First-principles data

| crystal | symmetry | system | theory | calculated band gap [eV] | observed |
|---|---|---|---|---|---|
| beta-MgMoO4 | C2/m | +4.5% uniaxial strain along [100] | r²SCANh | 5.02 | unstrained MgMoO4 (C2/m): band gap 4.97 eV (single crystal, optical absorption edge) |